Q: What does r2SCAN give for KIrIO6 (P312, #149)?
A: The energy above hull is 52 meV/atom, the cohesive energy is 3.74 eV/atom, the density is 5.35 g/cm³ and the formation energy with spin-orbit coupling is -0.821 eV/atom.

Task: estimate the r2SCAN with HSE06 band edges result for ZrNi3 on BAs(001) (remark: this method failed its lab check).
Answer: electron barrier 1.20 eV and hole barrier 0.56 eV

Q: What does r2SCAN+rVV10 give for a two-dimensional crystal of ordered GeS0.25Se0.75 (P21/m, #11) (2-layer)?
A: The hole mass (harmonic mean over directions) is 1.755 m_e.

Task: estimate the r2SCAN result for Li6MgH8 (Fm-3m, #225).
Answer: r2SCAN gap without the coupling 4.33 eV

Task: estimate the r2SCAN result for Ca3B2N4 (Pnnm, #58).
Answer: bulk modulus 93 GPa

Q: What does HISS give for Pb2Zn2S3Te (Pm, #6)?
A: The volume is 26 Å³/atom.

Task: estimate the r2SCAN result for Ca3FeO6 (R-3).
Answer: density 3.43 g/cm³, energy above competing phases 90 meV/atom, cohesive energy 5.14 eV/atom and states at Fermi level 0.65 per eV per atom

Q: What does HSE06 give for the (100) surface of CrB-type ScSi (Cmcm) (5.9 Å film) (remark: doubtful: it includes the strain energy of another functional's geometry)?
A: The surface energy is 2.0 J/m2.

Q: What does r2SCAN give for Nb2Pd4Pt (C2/m)?
A: The states at Fermi level with spin-orbit coupling is 0.77 per eV per atom.

Task: estimate the r2SCAN+rVV10 result for K4ThPu3Se8 (R-3m).
Answer: states at the Fermi level 0.59 per eV per atom

Q: What does r2SCAN give for HfPt2Ag (P4/mmm, #123)?
A: The states at the Fermi level per eV per atom of its element (Hf 5d) is 0.33, the states at the Fermi level per eV per atom of its element (Pt 5d) is 0.11 and the states at the Fermi level per eV per atom of its element (Ag 4d) is 0.021.

Q: What does r2SCAN+rVV10 give for SnNb2Te4 (P21/c, #14)?
A: The states at the Fermi level per eV per atom of its element (Sn 5s) is 0.002, the states at the Fermi level per eV per atom of its element (Sn 5p) is 0.013, the states at the Fermi level per eV per atom of its element (Nb 4d) is 0.065, the states at the Fermi level per eV per atom of its element (Te 5s) is 0.001 and the states at the Fermi level per eV per atom of its element (Te 5p) is 0.010.

Q: What does r2SCAN give for Ca4PtAg3 (Pm, #6)?
A: The elastic constant (C46) is 1.3 GPa.

Task: estimate the HSE06 result for Sr3Y3ScTe8 (R-3m, #166).
Answer: computed band gap 0.0 eV

Q: What does r2SCAN give for Ta4Nb3Mn (P4/mmm)?
A: The nearest neighbours (Ta–Mn) is 2.71 Å and the nearest neighbours (Ta–Nb) is 2.82 Å.

Task: estimate the r2SCAN result for In3O4 (Fd-3m, #227) (remark: metallic, and in good metals electrons carry most of the heat).
Answer: bulk over shear modulus 4.02, longitudinal sound speed 5.27 km/s, transverse sound speed 2.28 km/s, mean sound speed 2.57 km/s, Debye temperature 316 K and minimum lattice thermal conductivity 0.93 W/(m K)

Q: What does r2SCAN give for Hf2Ir5Pt (Pbam, #55)?
A: The resistivity times mean free path along worst axis is 15.7 ×10⁻¹⁶ Ω m².

Q: What does r2SCAN give for MgScHfS4 (Imma, #74)?
A: The interband ε2 (3 eV) is 0.97 and the interband ε2 (5 eV) is 3.7.

Task: estimate the r2SCAN+rVV10 result for LiCeTeSe (R3m).
Answer: formation energy -1.7 eV/atom

Task: estimate the r2SCAN result for Mg3IrBi (Pmma).
Answer: formation energy -0.3 eV/atom

Task: estimate the HSE06 result for Cs2Hg3S4 (Ibam, #72).
Answer: computed band gap 2.9 eV
When it is measured, the optical gap is 2.8 eV (roughly, at an unstated temperature).

Task: estimate the r2SCAN result for Y5Ni2Sn (I4/mcm, #140).
Answer: volume 25 Å³/atom

Q: What does r2SCAN shifted to the HSE06 gap give for KLiBaZnF6 (F-43m)?
A: The refractive index at long wavelengths is 1.51, the electronic permittivity is 2.27, the refractive index at 589 nm is 1.51, the Abbe number is 100, the onset of direct absorption at 1 per μm is 9.49 eV and the computed onset above band gap is 1.21 eV.

Q: What does HISS give for Co2NiRuAl4 (Pmm2)?
A: The magnetic moment is 0.3 μB/atom.

Q: What does PBEsol give for tetragonal SrRuO3 (I4/mcm, #140) (uniaxial strain ∥ [001]: +2%)?
A: The lowest optical phonon at the zone centre (negative if imaginary) is -52.48 cm⁻¹.

Q: What does r2SCAN give for Y2RhSn (P21/m, #11)?
A: The volume is 25 Å³/atom.

Q: What does HSE12s give for the LiSrZnF6(11-20) surface (P312, #149) (slab thickness = 5.1 Å)?
A: The computed band gap is 0.0 eV.

Task: estimate the r2SCAN+rVV10 result for the C7H3AgN2O6(010) surface (P21/c, #14) (outermost layer O, subsurface ON).
Answer: outer atoms move out from slab middle (O) 0.17 Å

Q: What does r2SCAN give for GaAl3P4 (P-43m) (remark: signs depend on the cell's orientation)?
A: The piezoelectric stress coefficient (e14) is -0.03 C/m².

Q: What does r2SCAN give for Ca2Zn4InGa3 (P-4m2, #115)?
A: The formation energy is -0.4 eV/atom.

Task: estimate the HSE06 result for (NH4)2Cd3(SO4)3(OH)2·2H2O (Cmc21, #36).
Answer: computed band gap 5.4 eV

Q: What does r2SCAN+rVV10 give for C5H12MgN2O9 (P-1, #2)?
A: The electron mass (at 19° from c) is 6.2 m_e and the electron mass (at 30° from the normal to the bc plane) is 19 m_e.